DFT results

ordered PbZr0.5Ti0.5O3 (P4mm); r2SCAN; Raman shift Δν̃ of the most intense peak: 51 1/cm; percent area of the most intense Raman band: 28; Raman efficiency of the strongest peak: 900 ×10⁻⁹ per cm per sr; sum of the scattering efficiencies of all Raman lines: 3200 ×10⁻⁹ per cm per sr; average high-frequency dielectric constant ε_∞: 5.78 [experiment: PbZr0.5Ti0.5O3 (perovskite, P4mm): electronic permittivity = 5.64 (film, spectroscopic ellipsometry)]
La6MgSn2S14 (P3); r2SCAN; Raman shift Δν̃ of the most intense peak: 343 1/cm; percent area of the most intense Raman band: 20; Raman efficiency of the strongest peak: 850 ×10⁻⁹ per cm per sr; sum of the scattering efficiencies of all Raman lines: 4200 ×10⁻⁹ per cm per sr; average high-frequency dielectric constant ε_∞: 6.45